Calculated properties

According to DFT (r2SCAN), Rh16Hf6Si7 (Fm-3m, #225) has a density ρ of 11.42 g/cm3, an energy above the lowest-energy combination of other phases of 24 meV atom⁻¹, an atomization energy per atom of 6.44 eV atom⁻¹ and a density of states at the Fermi level of 0.53 per eV per atom.

At the DFT (r2SCAN) level, PbFCl-type LaSF shows a computed E_g of 1.9 eV. Measurements on it find an optical gap of 2.8 eV (at an unstated temperature).

At the DFT (r2SCAN) level, C49 TiSi2 (Cmcm) shows a density ρ of 4.07 g/cm3, an energy above the lowest-energy combination of other phases of -16 meV atom⁻¹, an atomization energy per atom of 5.22 eV atom⁻¹ and a density of states at the Fermi level of 0.24 per eV per atom. Experiment gives it a density of 3.85 g/cm³ (C49, X-ray).

At the hybrid DFT (HSE06) level, Zr2N2Se (P63/mmc, #194) shows a computed E_g of 1.2 eV.

According to PET-MAD-S 1.6 (machine-learned potential), InScN2 (R3m, #160) has a formation energy per atom of -1.0 eV atom⁻¹.

According to GW (G₀W₀@PBEsol), Ga4P3As (P-4m2) has a computed E_g of 1.9 eV. In the lab, GaP0.75As0.25 (alloy, F-43m) shows a band gap of 2.12 eV (300 K, indirect, single-crystal epitaxial film, optical measurement).

At the DFT (r2SCAN) level, the (001) face of RuYGe (P4/nmm, #129) shows a work function φ of 2.5 eV.

At the DFT (PBEsol) level, ZrSiC2 (P3m1, #156) (biaxially strained by -4.5% in the (0001) plane) shows a single-crystal elastic constant C11 of 335.1 GPa, a single-crystal elastic constant C12 of 109.0 GPa, a single-crystal elastic constant C13 of 133.3 GPa, a single-crystal elastic constant C33 of 335.9 GPa, a single-crystal elastic constant C44 of -13.41 GPa and a ΔE vs. the undeformed cell of 41.95 meV atom⁻¹.

At the r2SCAN+rVV10 level, ZrYSb (I4/mmm, #139) (remark: the magnetic order is undecided) shows a magnetic moment of 0.1 Bohr magnetons per atom.

According to r2SCAN+rVV10, Ga2PdS4 (P42/mnm, #136) has a density ρ of 4.12 g/cm3, an energy above the lowest-energy combination of other phases of 32 meV atom⁻¹ and an atomization energy per atom of 3.94 eV atom⁻¹.

At the r2SCAN with spin-orbit coupling level, Pb4LiCs3 (R3m, #160) shows a r2SCAN spin splitting at the valence band maximum of 246 meV, a CB-edge spin splitting Δ_c from r2SCAN of 38 meV, a CBM Rashba splitting parameter calculated with r²SCAN of 0.61 eV Å, a proportion of conduction band edge spin polarization along one axis, r2SCAN meta-GGA of 87 % and an overall single-axis fraction of the CBM spin texture (r2SCAN) of 50 %.

According to revPBE, MoAs (I41md, #109) has a mean atomic volume of 17 Å3/atom.

At the r2SCAN+U level, Li2FeF4 (P41) shows a computed min. direct gap of 3.50 eV.

According to DFT (PBEsol), the (110) face of rock-salt TlBr (13.9 Å thick layer) has a computed smallest direct gap of 2.356 eV. Experiment gives bulk TlBr (Pm-3m) a smallest direct gap of 3.02 eV.

According to DFT (r2SCAN), TiHf7Ba8O24 (Amm2, #38) has a density ρ of 8.00 g/cm3, an energy above the lowest-energy combination of other phases of 1 meV atom⁻¹ and an atomization energy per atom of 6.96 eV atom⁻¹.

At the DFT (r2SCAN) level, Pt4PaLu (I4mm, #107) shows a mean atomic volume of 19 Å3/atom.